With RPA+ on HSE06's orbitals, we obtain for vacancy-assisted diffusion of substitutional Ta on Hf sites in monoclinic hafnium oxide (-3 charge state) (remark: this method missed its lab check) a migration energy barrier in the [0 0 1] direction of 3.60 eV.
With r²SCAN, we obtain for Ni2IrGe [P4/mmm] a free-carrier plasma frequency of 3.35 eV, an rms Fermi velocity ⟨v_F²⟩^(1/2) of 3.60 ×10⁵ m/s, a resistivity–mean free path product (ρλ) of 17.7 ×10⁻¹⁶ Ω m², a smallest intraband plasma frequency of 3.12 eV, a largest principal plasma frequency of 3.47 eV and a ρλ product along the best axis of 17.5 ×10⁻¹⁶ Ω m².
With r²SCAN+U, we obtain for BiV5O10 [P1] a total m_s (with SOC) of 6.99 μB per formula unit.
With r²SCAN+rVV10, we obtain for ZrH2(101) (I4/mmm) on SrMg2Bi2(10-11) (P-3m1) a shortest nearest-neighbour distance across the interface of 2.09 Å and an interface dipole Δ of 0.694 eV.
Calculations on BaCu2Ni2F12 [Pn-3] with r²SCAN+U yield a maximum magnetic moment on an individual atom of 1.62 Bohr magnetons, a magnetization of 0.00 T and a ferromagnetic stabilization energy relative to the lowest competing magnetic order of -224 meV per magnetic atom.
With r²SCAN with HSE06 band edges, we obtain for a native O interstitial in y-yttrium disilicate (at the chemical potential limit most favorable to the defect) a formation energy (charge +2, Fermi level at VBM) of 1.59 eV, a formation energy (charge +1, Fermi level at VBM) of 1.72 eV, a formation energy (charge 0, Fermi level at VBM) of 2.83 eV, a formation energy (charge -1, Fermi level at VBM) of 5.27 eV and a formation energy (charge -2, Fermi level at VBM) of 7.46 eV.
With GGA-PBEsol, we obtain for alumina (Al2O3) [C2/m] an ε_s of 25.7. In the lab, Al2O3 (α, R-3c) shows a static permittivity of 10 (ceramic).
Calculations on InGa2AlSb4 [P-42m] (+1% biaxial strain parallel to (001)) with r²SCAN yield a lowest Γ-point phonon frequency excluding acoustic modes (imaginary reported as negative) of 49.64 cm-1.
Calculations on ZrNi2SiGe [I4mm] (1 + 1 superlattice) with SevenNet-l3i5 (machine-learned potential) yield a volume of 14.4 Å^3/atom.
Calculations on CaYAgTe2Se [Cmcm] with r²SCAN+rVV10 yield a maximum phonon frequency of 208 cm-1, a highest long-wavelength LO phonon frequency ω_LO of 208 cm-1, a DOS-weighted average phonon frequency ω_av of 111 cm-1, a Debye temperature from the mean phonon frequency of 214 K, a largest phonon band gap of 0 cm-1 and a zero-point energy of 20.7 meV per atom.
With r²SCAN+U+rVV10, we obtain for NaSn2VCl8 [P2/m] a Sn 5s orbital occupancy per atom of 1.9, a barycentre of the filled part of the Sn 5s band referenced to the valence band edge E_v of -4.75 eV, a Sn 5p orbital occupancy per atom of 1.3, a V 3d orbital occupancy per atom of 3.4, a barycentre of the filled part of the V 3d band referenced to the valence band edge E_v of -2.20 eV and a Cl 3p orbital occupancy per atom of 5.5.
With r²SCAN, we obtain for TlScS2 [P63/mmc] an average Bader volume of Tl of 27.8 Å3, an average Bader volume of Sc of 10.2 Å3 and an average Bader volume of S of 27.4 Å3.
Calculations on the (010) facet of SrCaZnSbAs [Cmc21] (terminated by Sr over As, from the bulk band edges) with HSE yield an E_vac − E_VBM of 1.95 eV.
Calculations on SrO2 [Pnma] with r²SCAN (remark: has imaginary modes) yield a frequency of the most unstable phonon mode of -26 cm-1 and a maximum phonon frequency of 884 cm-1.
With r²SCAN+rVV10 with HSE06 band edges, we obtain for GeTe(110) (Fm-3m) covered by ZnGa2O4(110) (Fd-3m), coincidence cell 2 a VBM of ZnGa2O4 relative to GeTe of -3.94 eV and a CBM of ZnGa2O4 relative to GeTe of 0.196 eV.
Calculations on Rb3Sb2I6Br3 [P-3m1] with r²SCAN+rVV10 yield an E_hull of 23 meV per atom, an atomization energy per atom of 2.58 eV per atom, a mass per unit volume of 4.30 g cm⁻³ and a formation energy per atom including spin-orbit coupling of -1.046 eV per atom.
Calculations on niobium (Nb) [P-1] with r²SCAN yield a free-carrier plasma frequency of 2.55 eV, an rms Fermi velocity ⟨v_F²⟩^(1/2) of 2.08 ×10⁵ m/s, a resistivity–mean free path product (ρλ) of 17.0 ×10⁻¹⁶ Ω m², a smallest intraband plasma frequency of 2.34 eV, a largest principal plasma frequency of 2.82 eV and a ρλ product along the best axis of 14.8 ×10⁻¹⁶ Ω m². When Nb (Im-3m) is measured, the plasma energy is 7.21 eV (from infrared Drude fit, optical) and the product of resistivity and mean free path is 3.7 10⁻¹⁶ Ω m² (the empirical constant of Goodman and Kuhn).
Calculations on a missing Se atom in Ag2In2SeS3 [C2] with r²SCAN+rVV10 with HSE06 band edges (remark: further charges may be stable) yield an unpaired electron count at charge +2 of 0.00, an unpaired electron count at charge 0 of 0.00 and an unpaired electron count at charge -1 of 1.
With LDA, we obtain for Ta3S5 [P1] a calculated HOMO-LUMO gap of 0.000 eV.
Calculations on a-Si3C (2.482 g/cm3) with r²SCAN with HSE06's shift (remark: a learned potential made the glass; this method failed a lab check: refractive index) yield an optical constant n at 633 nm of 3.571.
With HSE, we obtain for Co2OF3 [Cmcm] a maximum absolute site-projected moment within Co spheres of 2.87 Bohr magnetons and a maximum absolute site-projected moment within O spheres of 0.34 Bohr magnetons.
With r²SCAN+rVV10 with HSE06 band edges, we obtain for CF on PdSe2 (remark: this method failed a lab check: barrier for holes) a VBM of PdSe2 relative to CF of 3.00 eV.
With r²SCAN+U and HSE06, we obtain for VAs2O7 [P21] (remark: signs depend on the cell's orientation) a piezoelectric constant e34 of -0.38 C/m² and a piezoelectric constant e36 of -0.05 C/m².
Calculations on Li incorporated on the Mg sublattice in Mg2HgTe3 [Cc] (4a site, fractional coordinates 0.0, 0.25, 0.5, growth limit where the defect forms most readily) with r²SCAN+rVV10 with HSE06 band edges (remark: further charges may be stable) yield a formation energy (charge +1, Fermi level at VBM) of 1.01 eV and a formation energy (charge -1, Fermi level at VBM) of 1.29 eV.
With r²SCAN with spin–orbit coupling, we obtain for mobile electrons in Zr3Al4C6 [R-3m] (remark: The undoped crystal's own electrons and holes change the coefficient by 10 μV/K or more up to 10²¹ per cm³ at 300 K, up to 10²¹ at 600 K and up to 10²¹ at 900 K, and the second set's often at heavier doping and lower temperature too. Those values, of which some even have their sign reversed, hang on the overlap, and on giving electrons and holes the same relaxation time. r2SCAN can close a real gap. HSE06 gives these bands no gap) a thermopower S with 1e+20 carriers/cm³ at 600 K of 3 μV/K and a thermopower S with 1e+21 carriers/cm³ at 600 K of -1 μV/K.
Calculations on the (100) surface of Hf2CuGa2 [P4/mbm] (12.7 Å film) with BEEF-vdW yield a mean density of states in a window of roughly ±0.2 eV centred on E_F of 0.489 states/eV per atom.
With GGA-PBEsol, we obtain for Hg2ZnSSe2 [Imm2] (remark: without LO-TO splitting) a highest optical phonon frequency at Γ of 261 cm-1.
With r²SCAN, we obtain for ScNbGa [P4/nmm] an E_f of -0.50 eV per atom.
With LDA, we obtain for SnZnO2 [P4mm] a mean density of states in a window of roughly ±0.4 eV centred on E_F of 0.149 states/eV per atom.
With r²SCAN+rVV10 with HSE06 band edges, we obtain for a missing Se atom in ordered W0.5Mo0.5Se2 [P-6m2] (2i site at (2/3, 1/3, 0.37)) a zero-phonon transition energy for hole capture by the q = -1 defect of 0.88 eV, a structural relaxation energy after a defect of charge -1 captures a hole of 0.07 eV, a luminescence band maximum for radiative capture of a hole by the defect with charge -1 of 0.81 eV and a spectral width of the emission at T = 300 K (h⁺ capture, initial q = -1) of 0.14 eV.
Calculations on TlRe3Se4Cl2 [P-1] (for T = 300 K) with r²SCAN+rVV10 yield a median speed of heat-carrying phonons along the highest-κ direction of 1.2 km/s and a median heat-carrier lifetime in the most thermally conductive direction of 8.0 ps.
Calculations on YPd2Ga4 [Pnma] with r²SCAN yield a V_zz(Y) of 3.10 ×10²¹ V/m² and an asymmetry parameter of the electric field gradient at Y of 0.82.